{"compound": "triclinic Ti6CBr12", "space_group": "P-1", "method": "r2SCAN+U+rVV10", "conduction-band effective mass [m_e]": 35.00}
{"compound": "orthorhombic potassium yttrium borohydride", "space_group": "Cmcm", "system": "p-type carriers", "method": "r2SCAN with spin–orbit coupling", "thermopower S with 1e+18 carriers/cm³ at 900 K [uV/K]": 829, "thermopower S with 1e+19 carriers/cm³ at 900 K [uV/K]": 631, "thermopower S with 1e+20 carriers/cm³ at 900 K [uV/K]": 432, "thermopower S with 1e+21 carriers/cm³ at 900 K [uV/K]": 236}
{"compound": "Rb2LiGa3F12", "space_group": "R-3m", "method": "DFT-r2SCAN", "mean Rb Bader volume [Å3]": 29.5, "mean Li Bader volume [Å3]": 2.9, "mean Ga Bader volume [Å3]": 6.4, "mean F Bader volume [Å3]": 14.7}
{"compound": "trigonal WSSe", "space_group": "P-3m1", "system": "-0.8% biaxial strain in the (0001) plane", "measured": "WSSe (P3m1): optical gap 1.89 eV (film, 1 layer, 4 K, reflectance contrast and photoluminescence)", "method": "DD-r2SCANH", "calculated energy band gap [eV]": 1.35}
{"compound": "hexagonal HfMnNi6", "space_group": "P63/mmc", "method": "DFT-r2SCAN", "DOS at the Fermi level [per eV per atom]": 0.67}
{"compound": "tetragonal CdZnS2", "space_group": "P-4m2", "method": "DFT-r2SCAN", "remark": "signs depend on the cell's orientation", "ionic contribution to the Pockels coefficient r51 [pm/V]": 1.02, "ionic contribution to the Pockels coefficient r13 [pm/V]": 0.63}
{"compound": "tetragonal PdPt12Zn3", "space_group": "P4/mmm", "method": "DFT-r2SCAN", "calculated energy band gap [eV]": 0.00}
{"compound": "monoclinic K4CrBr6", "space_group": "C2/c", "method": "r2SCAN+U+rVV10", "Cr local moment [μ_B]": 3.60}
{"compound": "orthorhombic FeCoRhIr", "space_group": "Pmmm", "method": "DFT-r2SCAN", "PDOS(E_F) of iron 3d orbitals per eV per atom of Fe": 0.25, "PDOS(E_F) of cobalt 3d orbitals per eV per atom of Co": 0.56, "PDOS(E_F) of rhodium 4d orbitals per eV per atom of Rh": 0.56, "PDOS(E_F) of iridium 5d orbitals per eV per atom of Ir": 0.62}
{"compound": "O2BrF", "space_group": "Cc", "method": "HSE06+D3", "atomic volume [Å³/atom]": 17.3}
{"compound": "tetragonal BaNd2In2O7", "space_group": "P42/mnm", "method": "DFT-r2SCAN", "ω_max [cm^-1]": 681, "phonon band center [cm^-1]": 275, "Θ_D from the first moment of the phonon DOS [K]": 527, "maximum phonon gap [cm^-1]": 0, "ZPE [meV/atom]": 51.1, "heat capacity per unit mass at constant volume and 298 K [J/g·K]": 0.328}
{"compound": "orthorhombic La3Rh2Ge7", "space_group": "Cmmm", "method": "DFT-r2SCAN", "occupation n_4s per Ge atom": 1.4, "germanium 4s band centre (filled states only, Fermi level at zero) [eV]": -8.43, "occupation n_4p per Ge atom": 2.6, "germanium 4p band centre (filled states only, Fermi level at zero) [eV]": -2.84}
{"compound": "beta-SnS", "space_group": "Cmcm", "method": "r2SCAN with spin–orbit coupling", "remark": "The undoped crystal's own electrons and holes change the coefficient by 10 μV/K or more up to 10¹⁸ per cm³ at 600 K and up to 10¹⁹ at 900 K, and the second set's often at heavier doping and lower temperature too. Those values hang on the gap, and on giving electrons and holes the same relaxation time. r2SCAN usually makes a gap too narrow. HSE06 gives these bands a gap of 0.55 eV", "σ/τ at zero doping and T = 300 K [×10¹⁸ per Ω m s]": 0.0041, "σ/τ at zero doping and T = 600 K [×10¹⁸ per Ω m s]": 0.22, "σ/τ at zero doping and T = 900 K [×10¹⁸ per Ω m s]": 1.1}
{"compound": "trigonal KIrAsO6", "space_group": "P312", "system": "Ir-193 Moessbauer spectrometry", "method": "DFT-r2SCAN", "Ir IS vs. Ir metal [mm/s]": 0.78}
{"compound": "Ti4Al2CN", "space_group": "P-3m1", "method": "DFT-r2SCAN", "worst-axis resistivity scaling figure of merit ρ_0 × λ [×10⁻¹⁶ Ω m²]": 22.7}
{"compound": "K3Ag3As2", "space_group": "R-3m", "measured": "volume 27.64 Å³/atom (diffraction)", "method": "DFT-HSE06", "remark": "doubtful: two programs disagree under PBEsol", "atomic volume [Å³/atom]": 28.5}
{"compound": "trigonal Lu4Zr2MnCo9Si2", "space_group": "P-3m1", "method": "DFT-r2SCAN", "largest atom-resolved magnetic moment [μ_B]": 2.66, "saturation magnetization [T]": 0.42, "Fermi-level spin polarization magnitude [%]": 6, "energy of the lowest non-ferromagnetic order relative to the ferromagnetic state [meV per magnetic atom]": 6}
{"compound": "monoclinic CeAm5N6", "space_group": "C2/m", "method": "DFT-r2SCAN", "Ce local moment [μ_B]": 0.43}
{"compound": "orthorhombic ZrVB2", "space_group": "Amm2", "method": "DFT-r2SCAN", "magnitude of the V quadrupole coupling constant [MHz]": 1.26, "position of the highest-frequency peak in the vanadium NQR spectrum [MHz]": 0.262}
{"compound": "tetragonal LaFe2Si2", "space_group": "I4/mmm", "method": "DFT-r2SCAN", "mean Fe spin magnetic moment including the spin polarization it induces [μ_B]": 2.31}
{"compound": "Y5Pt", "space_group": "C2/m", "method": "DFT-r2SCAN", "net μ_spin (SOC) [μB per formula unit]": 1.12}
{"compound": "delafossite-type copper tantalum nitride", "system": "(01-18)-oriented surface, top layer N, then CuTa, from the bulk band edges", "method": "DFT-r2SCAN", "E_vac − E_VBM [eV]": 5.07}
{"compound": "cubic Y7Zr", "space_group": "Fm-3m", "method": "DFT-r2SCAN", "occupation n_4d per Y atom": 2.1, "yttrium 4d band centre (filled states only, Fermi level at zero) [eV]": -0.99, "occupation n_4d per Zr atom": 2.9, "zirconium 4d band centre (filled states only, Fermi level at zero) [eV]": -0.94}
{"compound": "triclinic NH4ZnBP2O8", "space_group": "P-1", "method": "DFT-r2SCAN", "u_rms(Zn) along a at 298 K [angstrom]": 0.103, "b-axis RMS displacement of Zn at 298 K [angstrom]": 0.106, "r.m.s. amplitude of thermal vibration of Zn along the c-axis at T = 298 K [angstrom]": 0.098, "u_rms(B) along a at 298 K [angstrom]": 0.082, "b-axis RMS displacement of B at 298 K [angstrom]": 0.091, "r.m.s. amplitude of thermal vibration of B along the c-axis at T = 298 K [angstrom]": 0.093}
{"compound": "orthorhombic RhSbTe", "space_group": "Pca21", "method": "DFT-HSE06", "calculated lowest direct bandgap [eV]": 0.89, "calculated E_g (with SOC) [eV]": 0.63, "calculated SOC-corrected minimum direct gap [eV]": 0.83}
{"compound": "orthorhombic Ag2GeTe2S", "space_group": "Cmc21", "system": "at 2 GPa", "method": "DFT-PBEsol", "lowest ω_opt(Γ) (< 0 if imaginary) [cm^-1]": 20.65}
{"compound": "monoclinic Sr2CaSnS4", "space_group": "P2/m", "method": "r2SCAN+rVV10", "splitting of the top two valence bands [eV]": 1.42}
{"compound": "orthorhombic C4H5BrN2S", "space_group": "Pca21", "method": "r2SCAN+rVV10 shifted to the HSE06 gap", "lowest photon energy with direct absorption coefficient α_dir ≥ 1 μm⁻¹ [eV]": 3.19, "calculated absorption onset relative to the band gap [eV]": 0.06, "lowest photon energy with direct absorption coefficient α_dir ≥ 10 μm⁻¹ [eV]": 3.22, "direct contribution to the absorption coefficient at 589 nm [per μm]": 0.00, "ideal solar cell efficiency η (thickness L = 0.5 μm, direct absorption) [%]": 2.8}
{"compound": "hexagonal BaAgP(0001)/cubic CaF2(111) junction", "method": "r2SCAN+rVV10", "work of separation [J/m2]": 0.239, "shortest interatomic distance across the interface [angstrom]": 2.82, "interface dipole Δ [eV]": 0.702}
{"compound": "rhombohedral Rb2Sr(CO3)2", "space_group": "R-3m", "method": "DFT-r2SCAN", "DOS effective mass m_d* of the conduction band [m_e]": 0.65, "effective conduction band density of states (300 K) [per cm³]": 1.3e+19, "energy distance from the lowest conduction band to the next [eV]": 0.72, "effective hole mass [m_e]": 3.3, "hole DOS effective mass [m_e]": 4.1, "valence-band effective DOS at 300 K [per cm³]": 2.1e+20}
{"compound": "amorphous Hf70Y22Sr8 oxide", "method": "r2SCAN+rVV10", "remark": "a learned potential made the glass", "average Born dynamical charge of hafnium [e]": 4.85, "average Born dynamical charge of oxygen [e]": -2.47, "average Born dynamical charge of strontium [e]": 2.64, "average Born dynamical charge of yttrium [e]": 3.86}
{"compound": "rhombohedral K2RuTe3O12", "space_group": "R-3m", "method": "DFT-r2SCAN", "magnetic moment [Bohr magnetons per atom]": 0.00}